Experiment gives CuAl2 (I4/mcm) a bulk modulus of 117 GPa (powder, equation of state fit). r2SCAN+rVV10 predicts that CuAl2 [P4/mmm] has a bulk modulus K of 101 GPa.
r2SCAN predicts that La12Co6Ni [Im-3] has a d ln M/d ln V of 2.57 and a bulk modulus −V(∂P/∂V) of 36.6 GPa.
r2SCAN+rVV10 gives CsAuPuSe3 [Cmcm] an unsigned on-site spin magnetic moment (Pu, w/ SOC) of 4.09 μ_B.
r2SCAN gives cubic Laves phase HoPt2(111) surface (terminated by 3 Pt, with Ho beneath and, on the other side, Ho-terminated, with Pt beneath) a mean surface energy γ of 1.76 J m-2 and a mean direction-averaged surface stress (tensile positive) of 1.3 N/m.
r2SCAN+U gives Ba2NiReO6 [Fm-3m] a D(EF) with spin-orbit interaction of 0.32 per eV per atom.
r2SCAN predicts that Ta5Sb4 [I4/m] has a bulk modulus K of 111 GPa.
PBEsol predicts that HgZn3STe3 [P3m1] (+2.4% biaxial strain in the (10-10) plane) has a mean atomic volume of 28 Å3/atom.
PBE0 gives the K_i-Mg_Si associate in quartz (SiO2) [P3221] (remark: the host may rearrange around Mg_Si–K_i(-3); Mg_Si–K_i(-3) may not be converged; at or just beyond a band edge in HSE06) a (−/3−) defect level above the top of the valence band of 8.27 eV and a (−/3−) defect level below the bottom of the conduction band of 0.28 eV.
r2SCAN+rVV10 predicts that Cu2GeTe4 [I-42m] has a shear modulus G of 10.4 GPa, a Young modulus of 28.7 GPa, a lateral contraction ratio ν of 0.38, a mass density of 6.17 g/cm^3, a bulk modulus −V(∂P/∂V) of 38.9 GPa and a universal anisotropic index of 1.3.
r2SCAN gives Sr2GaTiS5 [Cmc21] a K/μ of 1.71, a longitudinal wave velocity of 5.01 km/s, a shear wave velocity of 2.87 km/s, an average sound velocity of 3.19 km/s, a Debye temperature TD of 337 K and a glass limit of κ_lat of 0.75 W m⁻¹ K⁻¹.
r2SCAN gives MgMnCrS4 [C2/c] an elastic modulus c46 of -0.9 GPa.
r2SCAN predicts that Ti2V4C3S3 [C2/c] has a density of electronic states at εF of 0.42 per eV per atom.